Comparing methods with experiment: C44

ZrB12 (Fm-3m). Calculations give 264 GPa with PBE+D3, 258 GPa with PBEsol, 271 GPa with HSE06, 268 GPa with r2SCAN, 253 GPa with PBE, 242 GPa with vdW-DF2, 271 GPa with PBE0 and 267 GPa with LDA. Measurements give 265 GPa (low-temperature measurement).

C40 TaSi2 (P6422). Calculations give 149.2 GPa with r2SCAN, 153.4 GPa with HSE06, 157.8 GPa with HSEsol, 135.9 GPa with PBE, 140.4 GPa with PBEsol, 120.4 GPa with PET-OMat-S (machine-learned potential) and 119.8 GPa with PET-OMAD-S (machine-learned potential). Measurements give 143.7 GPa (295 K, resonant ultrasound spectroscopy).

2H-NbSe2 (P63/mmc). Calculations give 7.3 GPa with r2SCAN+D3(BJ), 5.14 GPa with rVV10, 12.6 GPa with r2SCAN+rVV10 and 6.78 GPa with vdW-DF-C09. Measurements give 19 GPa and 19.5 GPa.

Zn4B6O13 (I-43m). Calculations give 102 GPa with r2SCAN. Experiment gives 102.3 GPa (ultrasonic resonance).

Cr2O3 (R-3c). Calculations give 146 GPa with rev-vdW-DF2, 172 GPa with LDA, 153 GPa with PBEsol, 163 GPa with HSE06, 157 GPa with r2SCAN, 163 GPa with PBE0, 141 GPa with PBE and 152 GPa with LAK. Experiment gives 159 GPa (eskolaite, 298 K).

AlB2-type TiB2. Calculations give 287 GPa with r2SCAN0, 282 GPa with PBE0, 258 GPa with PBE, 268 GPa with SCAN, 286.2 GPa with LDA, 266 GPa with r2SCAN, 279 GPa with HSE06 and 275.6 GPa with PBEsol. Measurements give 262.6 GPa (single crystal, 300 K).

pyrochlore Y2Ti2O7 (Fd-3m). Calculations give 109 GPa with LDA, 107 GPa with PBE0, 95.2 GPa with rVV10, 92.7 GPa with PBE, 107 GPa with SCAN, 105 GPa with r2SCAN, 101 GPa with PBEsol and 107 GPa with HSE06. Experiment gives 97.2 GPa (at room temperature, by resonant ultrasound spectroscopy, on a single crystal) and 97.18 GPa (single crystal, resonant ultrasound spectroscopy).

rhombohedral Bi2Te3 (R-3m). Calculations give 36.2 GPa with LDA, 7.1 GPa with r2SCAN, 7.9 GPa with r2SCANh, 18.5 GPa with revTPSS, 7.3 GPa with PBE, 29.3 GPa with PBEsol, 5.2 GPa with PBE0 and 19 GPa with r2SCAN+D3. Experiment gives 27.38 GPa (single crystal, 300 K), 25 GPa (Brillouin scattering near the c axis) and 27.4 GPa (at room temperature, on a single crystal).

2H-MoSe2 (P63/mmc). Calculations give 11 GPa with OFR2, 0.8 GPa with PBE, 16 GPa with optB86b-vdW, 16.5 GPa with r2SCAN+D3, 4.6 GPa with BEEF-vdW, 17.8 GPa with vdW-DF3-opt2, 20.4 GPa with LDA and 13.3 GPa with PBEsol. Measurements give 18.8 GPa (single crystal, micro-Brillouin light scattering) and 17.75 GPa (Raman spectroscopy).

rutile GeO2 (P42/mnm). Calculations give 142 GPa with PBEsol, 133.7 GPa with PET-OMat-S (machine-learned potential), 158 GPa with PBE0, 158 GPa with HSE06, 152 GPa with LDA, 150.7 GPa with PET-OMAD-S+D3(BJ) (machine-learned potential), 113 GPa with vdW-DF2 and 175 GPa with r2SCAN0. In the lab it is 161.5 GPa (single crystal, ultrasonics).

B3 AlAs. Calculations give 57.5 GPa with HSE06, 53.55 GPa with LDA, 52.7 GPa with BEEF-vdW, 54 GPa with revPBE+D3, 51.27 GPa with PBEsol, 51.11 GPa with PBE, 49.07 GPa with MACE-MPA-0+D3(BJ) (machine-learned potential) and 57.7 GPa with PBE0. Measurements give 59.5 GPa (zinc blende, 300 K) and 57.2 GPa (zinc blende, 300 K).

Fe3Si (Fm-3m). Calculations give 158 GPa with vdW-DF-cx, 175 GPa with LDA, 162 GPa with PBE+D3, 143.7 GPa with PBE, 163.7 GPa with PBEsol, -206.3 GPa with HSE06, 140 GPa with revPBE and 182 GPa with MS2. Measurements give 135 GPa (single crystal, 293 K, ultrasonic) and 135.55 GPa (DO3).

NaTl-type LiIn. Calculations give 36.6 GPa with LDA, 24.6 GPa with B3LYP, 26.8 GPa with vdW-DF3-opt2, 25 GPa with PBE, 42.9 GPa with PBE0, 38 GPa with HSE06, 37.5 GPa with r2SCAN and 32.1 GPa with PBEsol. Experiment gives 26.66 GPa (single crystal, 293 K, ultrasonic) and 26.36 GPa (single crystal, 293 K, ultrasonic).

tetragonal KN3 (I4/mcm). Calculations give 9.11 GPa with PET-OMat-S (machine-learned potential), 9.87 GPa with PBEsol, 10.9 GPa with r2SCAN, 14.52 GPa with LDA and 8.94 GPa with HSE06. Experiment gives 8.8 GPa (ultrasonic).

omega-phase Ti. Calculations give 37.39 GPa with PET-OMAD-S (machine-learned potential), 49.07 GPa with PET-OMat-S (machine-learned potential), 64.55 GPa with r2SCAN, 54.28 GPa with PBE, 57.01 GPa with AM05, 15.06 GPa with EAM (force field), 56.23 GPa with PBEsol and 53.04 GPa with LDA. In the lab it is 70.5 GPa (300 K, measured polycrystal stiffness).

CsCl-type TlCl. Calculations give 9.5 GPa with r2SCAN, 5.9 GPa with HSE06, 10 GPa with MS2, 5.3 GPa with PBE, 1 GPa with RPBE, 10.7 GPa with PBEsol, 12.6 GPa with r2SCAN+rVV10 and 6.4 GPa with PBE0. Measurements give 7.6 GPa (single crystal), 7.69 GPa (cubic, single crystal, 298 K) and 7.84 GPa (cubic, single crystal, 298 K).